DFT results

crystal & space group & method & result & measured \\
\hline
triclinic ordered Hf0.75Ti0.25O2 & P-1 & r2SCAN & electrons per atom (filled shells, Hf 5d) 1.7; band centre from the valence band top (filled shells, Hf 5d) -3.43 eV; electrons per atom (filled shells, Ti 3d) 1.9; band centre from the valence band top (filled shells, Ti 3d) -3.17 eV; electrons per atom (filled shells, O 2p) 4.9; band centre from the valence band top (filled shells, O 2p) -2.42 eV & - \\
orthorhombic Ag8SiS6 & - & r2SCAN & Debye mean of the sound speeds 1.61 km/s; highest sound speed in any direction 3.50 km/s; lowest sound speed in any direction 1.22 km/s; acoustic impedance of a polycrystal 20.1 MRayl; least lattice thermal conductivity at 300 K by Cahill's model 0.45 W/(m K) & mean speed of sound 1.487 km/s (polycrystal, 300 K, ultrasonic speeds of sound) \\
Lu2Te4O11 & C2/c & r2SCAN & computed band gap 3.77 eV & - \\
trigonal Zn3Cu2O4 & P-3m1 & r2SCAN & formation energy -1.19 eV per atom & - \\